First-principles data

| crystal | symmetry | case | functional | result | experiment |
|---|---|---|---|---|---|
| monoclinic SrZrGe2O7 | C2 | absolute temperature 300 K | r²SCAN | lattice thermal conductivity 2.6 W m⁻¹ K⁻¹; lattice contribution to thermal conductivity in the isotopically pure limit 2.6 W m⁻¹ K⁻¹; lattice thermal conductivity at a grain size of 100 nm 2.2 W m⁻¹ K⁻¹; thermal diffusivity of the lattice 1.2 mm²/s; volumetric specific heat at constant volume 2.23 MJ/(m³ K); mode-heat-capacity-weighted average anharmonic linewidth as a percentage of frequency 3.2 | - |
| CaAl2SiN4 | Pmn21 | at 600 K | r²SCAN | lattice thermal conductivity 14 W m⁻¹ K⁻¹; lattice contribution to thermal conductivity in the isotopically pure limit 14 W m⁻¹ K⁻¹; lattice thermal conductivity at a grain size of 100 nm 8.6 W m⁻¹ K⁻¹; thermal diffusivity of the lattice 4.4 mm²/s; volumetric specific heat at constant volume 3.17 MJ/(m³ K); mode-heat-capacity-weighted average anharmonic linewidth as a percentage of frequency 1.2 | - |
| orthorhombic UVO5 | Pbcm | absolute temperature 300 K | r²SCAN+U | lattice thermal conductivity along the a axis 9.3 W m⁻¹ K⁻¹; lattice contribution to the b-axis thermal conductivity 3.3 W m⁻¹ K⁻¹; phonon thermal conductivity parallel to c 6.5 W m⁻¹ K⁻¹ | - |
| cubic Ru2TiGe | Fm-3m | absolute temperature 300 K | r²SCAN | lattice thermal conductivity 26 W m⁻¹ K⁻¹; lattice contribution to thermal conductivity in the isotopically pure limit 34 W m⁻¹ K⁻¹; lattice thermal conductivity at a grain size of 100 nm 19 W m⁻¹ K⁻¹; thermal diffusivity of the lattice 9.5 mm²/s; volumetric specific heat at constant volume 2.76 MJ/(m³ K); mode-heat-capacity-weighted average anharmonic linewidth as a percentage of frequency 0.28 | thermal conductivity 11.2 W/(m K) (polycrystal, 300 K, less the electrons' part, PPMS thermal transport) |
| CuScOS | R-3m | at 300 K | r²SCAN | lattice thermal conductivity 2.7 W m⁻¹ K⁻¹; lattice contribution to thermal conductivity in the isotopically pure limit 2.8 W m⁻¹ K⁻¹; lattice thermal conductivity at a grain size of 100 nm 2.2 W m⁻¹ K⁻¹; thermal diffusivity of the lattice 1.0 mm²/s; volumetric specific heat at constant volume 2.63 MJ/(m³ K); mode-heat-capacity-weighted average anharmonic linewidth as a percentage of frequency 5.4 | - |
| rhombohedral Ba4Mn3TiO12 | R-3m | absolute temperature 300 K | r²SCAN+U | lattice thermal conductivity 5.2 W m⁻¹ K⁻¹; lattice contribution to thermal conductivity in the isotopically pure limit 5.2 W m⁻¹ K⁻¹; lattice thermal conductivity at a grain size of 100 nm 3.6 W m⁻¹ K⁻¹; thermal diffusivity of the lattice 2.0 mm²/s; volumetric specific heat at constant volume 2.54 MJ/(m³ K); mode-heat-capacity-weighted average anharmonic linewidth as a percentage of frequency 1.9 | - |
| alpha-FeP4 | P21/c | at 300 K | r²SCAN | lattice thermal conductivity along the a axis 38 W m⁻¹ K⁻¹; lattice contribution to the b-axis thermal conductivity 30 W m⁻¹ K⁻¹; phonon thermal conductivity parallel to c 36 W m⁻¹ K⁻¹ | - |
| tetragonal BaSrTe4 | P4/nbm | absolute temperature 300 K | r²SCAN+rVV10 | lattice thermal conductivity along the a axis 1.6 W m⁻¹ K⁻¹; lattice contribution to the b-axis thermal conductivity 1.6 W m⁻¹ K⁻¹; phonon thermal conductivity parallel to c 1.4 W m⁻¹ K⁻¹ | - |
| orthorhombic MgFeGeO4 | Imma | absolute temperature 600 K | r²SCAN+U | lattice thermal conductivity 9.4 W m⁻¹ K⁻¹; lattice contribution to thermal conductivity in the isotopically pure limit 9.5 W m⁻¹ K⁻¹; lattice thermal conductivity at a grain size of 100 nm 6.4 W m⁻¹ K⁻¹; thermal diffusivity of the lattice 2.6 mm²/s; volumetric specific heat at constant volume 3.67 MJ/(m³ K); mode-heat-capacity-weighted average anharmonic linewidth as a percentage of frequency 3.0 | - |
| rhombohedral Bi6TeO12 | R-3 | absolute temperature 300 K | r²SCAN+rVV10 | lattice thermal conductivity along the a axis 1.9 W m⁻¹ K⁻¹; lattice contribution to the b-axis thermal conductivity 1.9 W m⁻¹ K⁻¹; phonon thermal conductivity parallel to c 3.4 W m⁻¹ K⁻¹ | - |
| Cu2MgSnSe4 | I-4 | at 300 K | r²SCAN | lattice thermal conductivity 4.6 W m⁻¹ K⁻¹; lattice contribution to thermal conductivity in the isotopically pure limit 4.6 W m⁻¹ K⁻¹; lattice thermal conductivity at a grain size of 100 nm 2.0 W m⁻¹ K⁻¹; thermal diffusivity of the lattice 2.8 mm²/s; volumetric specific heat at constant volume 1.64 MJ/(m³ K); mode-heat-capacity-weighted average anharmonic linewidth as a percentage of frequency 2.4 | - |
| CaNiPt3O8 | R-3m | at 600 K | r²SCAN+U | lattice thermal conductivity along the a axis 14 W m⁻¹ K⁻¹; lattice contribution to the b-axis thermal conductivity 14 W m⁻¹ K⁻¹; phonon thermal conductivity parallel to c 2.1 W m⁻¹ K⁻¹ | - |
| cubic spinel Zn2GeO4 | Fd-3m | at 600 K | r²SCAN | lattice thermal conductivity 5.1 W m⁻¹ K⁻¹; lattice contribution to thermal conductivity in the isotopically pure limit 5.2 W m⁻¹ K⁻¹; lattice thermal conductivity at a grain size of 100 nm 3.8 W m⁻¹ K⁻¹; thermal diffusivity of the lattice 1.4 mm²/s; volumetric specific heat at constant volume 3.73 MJ/(m³ K); mode-heat-capacity-weighted average anharmonic linewidth as a percentage of frequency 5.6 | - |
| hexagonal V3AsTe3 | P6_3/m | absolute temperature 300 K | r²SCAN | lattice thermal conductivity 4.0 W m⁻¹ K⁻¹; lattice contribution to thermal conductivity in the isotopically pure limit 4.1 W m⁻¹ K⁻¹; lattice thermal conductivity at a grain size of 100 nm 2.3 W m⁻¹ K⁻¹; thermal diffusivity of the lattice 2.5 mm²/s; volumetric specific heat at constant volume 1.60 MJ/(m³ K); mode-heat-capacity-weighted average anharmonic linewidth as a percentage of frequency 1.1 | - |
| hexagonal lanthanum oxytelluride (La2O2Te) | P6_3/mmc | absolute temperature 300 K | r²SCAN | lattice thermal conductivity along the a axis 7.3 W m⁻¹ K⁻¹; lattice contribution to the b-axis thermal conductivity 7.3 W m⁻¹ K⁻¹; phonon thermal conductivity parallel to c 7.2 W m⁻¹ K⁻¹ | - |
| brannerite-type magnesium metavanadate | - | absolute temperature 300 K | r²SCAN | lattice thermal conductivity along the a axis 4.5 W m⁻¹ K⁻¹; lattice contribution to the b-axis thermal conductivity 7.0 W m⁻¹ K⁻¹; phonon thermal conductivity parallel to c 4.5 W m⁻¹ K⁻¹ | - |
| monoclinic SrAuO2 | C2/m | absolute temperature 600 K | r²SCAN | lattice thermal conductivity along the a axis 4.2 W m⁻¹ K⁻¹; lattice contribution to the b-axis thermal conductivity 2.3 W m⁻¹ K⁻¹; phonon thermal conductivity parallel to c 2.4 W m⁻¹ K⁻¹ | - |
| rhombohedral CdZnTeSe | R3m | absolute temperature 300 K | r²SCAN+rVV10 | lattice thermal conductivity 6.7 W m⁻¹ K⁻¹; lattice contribution to thermal conductivity in the isotopically pure limit 6.9 W m⁻¹ K⁻¹; lattice thermal conductivity at a grain size of 100 nm 3.4 W m⁻¹ K⁻¹; thermal diffusivity of the lattice 4.8 mm²/s; volumetric specific heat at constant volume 1.41 MJ/(m³ K); mode-heat-capacity-weighted average anharmonic linewidth as a percentage of frequency 1.9 | - |
| wurtzite magnesium telluride | P6_3mc | absolute temperature 300 K | r²SCAN+rVV10 | lattice thermal conductivity along the a axis 13 W m⁻¹ K⁻¹; lattice contribution to the b-axis thermal conductivity 13 W m⁻¹ K⁻¹; phonon thermal conductivity parallel to c 15 W m⁻¹ K⁻¹ | - |
| monoclinic AgCdAlTe3 | Cm | absolute temperature 300 K | r²SCAN+rVV10 | lattice thermal conductivity along the a axis 1.5 W m⁻¹ K⁻¹; lattice contribution to the b-axis thermal conductivity 2.2 W m⁻¹ K⁻¹; phonon thermal conductivity parallel to c 1.5 W m⁻¹ K⁻¹ | - |
| rhombohedral La6TeO12 | R-3 | absolute temperature 600 K | r²SCAN | lattice thermal conductivity along the a axis 2.3 W m⁻¹ K⁻¹; lattice contribution to the b-axis thermal conductivity 2.3 W m⁻¹ K⁻¹; phonon thermal conductivity parallel to c 2.7 W m⁻¹ K⁻¹ | - |
| V2O3F | Amm2 | at 300 K | r²SCAN+U | lattice thermal conductivity 17 W m⁻¹ K⁻¹; lattice contribution to thermal conductivity in the isotopically pure limit 17 W m⁻¹ K⁻¹; lattice thermal conductivity at a grain size of 100 nm 12 W m⁻¹ K⁻¹; thermal diffusivity of the lattice 5.7 mm²/s; volumetric specific heat at constant volume 3.00 MJ/(m³ K); mode-heat-capacity-weighted average anharmonic linewidth as a percentage of frequency 1.2 | - |
| monoclinic Cu2NiSnO4 | P2/m | absolute temperature 300 K | r²SCAN+U | lattice thermal conductivity 23 W m⁻¹ K⁻¹; lattice contribution to thermal conductivity in the isotopically pure limit 23 W m⁻¹ K⁻¹; lattice thermal conductivity at a grain size of 100 nm 9.8 W m⁻¹ K⁻¹; thermal diffusivity of the lattice 8.5 mm²/s; volumetric specific heat at constant volume 2.67 MJ/(m³ K); mode-heat-capacity-weighted average anharmonic linewidth as a percentage of frequency 1.2 | - |
| orthorhombic Zn2SiO5 | Imm2 | absolute temperature 600 K | r²SCAN | lattice thermal conductivity 3.1 W m⁻¹ K⁻¹; lattice contribution to thermal conductivity in the isotopically pure limit 3.1 W m⁻¹ K⁻¹; lattice thermal conductivity at a grain size of 100 nm 2.2 W m⁻¹ K⁻¹; thermal diffusivity of the lattice 1.1 mm²/s; volumetric specific heat at constant volume 2.72 MJ/(m³ K); mode-heat-capacity-weighted average anharmonic linewidth as a percentage of frequency 6.0 | - |